Formula; Space group; Case; Method; Remark; Result; lab value
ordered AlSb0.5As0.5; I-42d, tetragonal; -; r2SCAN and r2SCAN+rVV10; signs depend on the cell's orientation; "electro-optic coefficient r41 1.26 pm/V; electro-optic coefficient r63 1.24 pm/V"; -
Ga3 Ge2 Mn1 Y3; P-62m, hexagonal; -; r²SCAN; -; "electric field gradient (EFG) Vzz at yttrium nuclei -3.27 ×10²¹ V/m²; yttrium electric field gradient (EFG) asymmetry parameter 0.79; electric field gradient (EFG) Vzz at manganese nuclei -1.63 ×10²¹ V/m²; manganese electric field gradient (EFG) asymmetry parameter 0.00; Mn NQCC (absolute value) 13.0 MHz; position of the highest-frequency peak in the manganese NQR spectrum 3.90 MHz"; -
FeCo2Pt5Ni2; P2/m; -; GGA-PBEsol; -; atomic volume 13.0 Å³ per atom; -
Si3 Ti2 V1; Amm2, orthorhombic; (100)-plane biaxial strain: -1.6%; r²SCAN; -; "first-shell Ti bond distance (max.) 2.863 Å; (100) out-of-plane strain 1.595 %"; -
Mn1 Mo2 Ta3; Cmmm, orthorhombic; -; r²SCAN; -; "electric field gradient (EFG) Vzz at manganese nuclei -1.43 ×10²¹ V/m²; manganese electric field gradient (EFG) asymmetry parameter 0.12; Mn NQCC (absolute value) 11.4 MHz; position of the highest-frequency peak in the manganese NQR spectrum 3.41 MHz"; -
Ni5 Pt7; C2/m, monoclinic; -; r²SCAN; -; "relative change in magnetic moment per unit volumetric strain, (dM/M)/(dV/V) 0.59; bulk modulus 221 GPa"; -
As1 In5 N2 P2; R3m, rhombohedral; -; GGA-PBEsol; -; minimum optical phonon frequency ω_min at the Γ point (imaginary modes negative) 31.56 cm⁻¹; -
B4 Mn1 Sc1; Pbam, orthorhombic; -; r²SCAN; -; net spin moment 0.00 μB per atom; -
Fe2TcGa; I4/mmm; (110) surface; r²SCAN; -; work function φ 4.13 eV; -
ordered Ga0.25Al0.75N; R3m, rhombohedral; temperature: 300, grain: 20; HSE; -; "largest eigenvalue of the κl tensor at 300 K (HSE06 + BTE) 168.87 W/(m·K); directionally averaged lattice thermal conductivity κL of the isotopically pure crystal at 300 K from the HSE06 phonon BTE 143.72 W/(m·K); four-phonon scattering fraction for heat-carrying phonons at 300 K (BTE, HSE06) 2.0 %; κ-weighted median phonon MFP (HSE06, BTE, 300 K) 154.0 nm; HSE06 lattice thermal conductivity in the a direction at 300 K from the phonon BTE 168.87 W/(m·K); bb component of the lattice thermal conductivity tensor at 300 K (BTE with HSE06 force constants) 168.87 W/(m·K)"; -
Nb1 Pd2; Immm, orthorhombic; indium-on-palladium substitution (In_Pd), 1 in every 18 substituted; optB88-vdW; doubtful: it includes the strain energy of another functional's geometry; ΔE_sub 0.63 eV; -
Se4 Sn1 Sr3; Pmm2, orthorhombic; -; r2SCAN+rVV10; -; "elastic tensor component C44 16.6 GPa; elastic tensor component C55 42.4 GPa; elastic tensor component C66 17.9 GPa"; -
Ir2 La1 Si2; P4/nmm, tetragonal; -; r²SCAN; -; "λe-ph 0.62; relative contribution of the three lowest phonon branches to λ 39 %; Tc 2.4 K; Tc (anisotropic) 2.6 K; superconducting transition temperature from the McMillan formula 2.8 K; critical temperature Tc estimated with the Allen–Dynes equation 2.9 K"; superconducting temperature = 1.24 K (by heat capacity, on a polycrystal)
Bi2 Pt4 Sb2 Ti3; I-42m, tetragonal; evaluated at temperature T = 300 K; r²SCAN; -; "cubic force at classical thermal amplitudes (% of harmonic) 16; four-phonon scattering as a percentage of all scattering of heat-carrying phonons 4; coherence contribution to lattice thermal conductivity in percent 1"; -
YTiSbO6; P312; at 300 K; r²SCAN; -; "cubic force at classical thermal amplitudes (% of harmonic) 15; four-phonon scattering as a percentage of all scattering of heat-carrying phonons 3; coherence contribution to lattice thermal conductivity in percent 3"; -
Mo3 V1; P4/mmm, tetragonal; -; GGA-PBEsol; -; "minimum optical phonon frequency ω_min at the Γ point (imaginary modes negative) 181.6 cm⁻¹; phonon-limited in-plane resistivity ρab at 300 K 4.451 μΩ·cm; c-axis resistivity due to electron-phonon scattering at 300 K 4.780 μΩ·cm; λep 0.250; mean free path le of conduction electrons at 300 K 18.27 nm"; -